Calculated properties

[PBEsol] Ga₃InSb₄ (P-43m): polycrystalline longitudinal sound velocity = 3.886 km s⁻¹, transverse acoustic velocity v_T in polycrystalline form = 2.186 km s⁻¹, elastic-constant Debye temperature T_D = 232.9 K
[PBEsol] Li₈Se₃S (Pm-3m): polycrystalline longitudinal sound velocity = 5.296 km s⁻¹, transverse acoustic velocity v_T in polycrystalline form = 3.267 km s⁻¹, elastic-constant Debye temperature T_D = 418.2 K
[PBEsol] InAlTi₆C₂ (Fm-3m): polycrystalline longitudinal sound velocity = 7.637 km s⁻¹, transverse acoustic velocity v_T in polycrystalline form = 4.513 km s⁻¹, elastic-constant Debye temperature T_D = 610.4 K
[PET-OMAD-S (machine-learned potential)] sulvanite-type copper tantalum telluride: polycrystalline longitudinal sound velocity = 2.831 km s⁻¹, transverse acoustic velocity v_T in polycrystalline form = 1.613 km s⁻¹, elastic-constant Debye temperature T_D = 181.9 K
[PET-OMAD-S (machine-learned potential)] Al (Fm-3m), at 2.5 GPa: polycrystalline longitudinal sound velocity = 7.067 km s⁻¹, transverse acoustic velocity v_T in polycrystalline form = 3.801 km s⁻¹, elastic-constant Debye temperature T_D = 504.6 K; vs experiment: Al (Fm-3m) at ambient pressure: longitudinal speed of sound 6.42 km/s (polycrystal, 295 K), transverse speed of sound 3.04 km/s (approximate); Al (fcc, Fm-3m) at ambient pressure: Debye temperature 390 K (298 K)
[PBEsol] Ti₂WTa (F-43m): polycrystalline longitudinal sound velocity = 4.607 km s⁻¹, transverse acoustic velocity v_T in polycrystalline form = 2.061 km s⁻¹, elastic-constant Debye temperature T_D = 272.8 K
[PET-OMAD-S (machine-learned potential)] rock salt scandium monosulphide, at 7.5 GPa: polycrystalline longitudinal sound velocity = 7.550 km s⁻¹, transverse acoustic velocity v_T in polycrystalline form = 4.127 km s⁻¹, elastic-constant Debye temperature T_D = 544.0 K
[PBEsol] HfScB4 (Pmmm): polycrystalline longitudinal sound velocity = 8.495 km s⁻¹, transverse acoustic velocity v_T in polycrystalline form = 5.567 km s⁻¹, elastic-constant Debye temperature T_D = 849.5 K
[PET-OMAD-S (machine-learned potential)] Sn₇Ge (P-43m): polycrystalline longitudinal sound velocity = 3.390 km s⁻¹, transverse acoustic velocity v_T in polycrystalline form = 1.809 km s⁻¹, elastic-constant Debye temperature T_D = 187.2 K
[PBEsol] SnGe (F-43m), +1.6% biaxial strain in the (001) plane: polycrystalline longitudinal sound velocity = 4.030 km s⁻¹, transverse acoustic velocity v_T in polycrystalline form = 2.340 km s⁻¹, elastic-constant Debye temperature T_D = 251.7 K
[PBE] c-boron nitride: polycrystalline longitudinal sound velocity = 15.98 km s⁻¹, transverse acoustic velocity v_T in polycrystalline form = 10.51 km s⁻¹, elastic-constant Debye temperature T_D = 1890 K; vs experiment: longitudinal speed of sound 16000 m/s (zinc blende, orientational average, inelastic X-ray scattering), transverse speed of sound 10780 m/s (zincblende, orientational average, from measured elastic moduli), Debye temperature 1700 K (zincblende)
[LDA] VTi₂B₆ (R-3m): polycrystalline longitudinal sound velocity = 11.49 km s⁻¹, transverse acoustic velocity v_T in polycrystalline form = 7.411 km s⁻¹, elastic-constant Debye temperature T_D = 1213 K
[PBEsol] antifluorite Mg2Ge (Fm-3m), at 3 GPa: polycrystalline longitudinal sound velocity = 6.234 km s⁻¹, transverse acoustic velocity v_T in polycrystalline form = 3.798 km s⁻¹, elastic-constant Debye temperature T_D = 457.1 K; vs experiment: Mg2Ge (Fm-3m) at ambient pressure: Debye temperature 488 K (calorimetric, specific heat)
[PET-OMAD-S (machine-learned potential)] WSTe (F-43m): polycrystalline longitudinal sound velocity = 3.370 km s⁻¹, transverse acoustic velocity v_T in polycrystalline form = 1.658 km s⁻¹, elastic-constant Debye temperature T_D = 198.4 K
[LDA] Li₃Na₅Te₄ (P-43m): polycrystalline longitudinal sound velocity = 3.524 km s⁻¹, transverse acoustic velocity v_T in polycrystalline form = 1.905 km s⁻¹, elastic-constant Debye temperature T_D = 210.7 K
[PBEsol] K₄H₃F (Pm-3m): polycrystalline longitudinal sound velocity = 4.498 km s⁻¹, transverse acoustic velocity v_T in polycrystalline form = 2.690 km s⁻¹, elastic-constant Debye temperature T_D = 323.9 K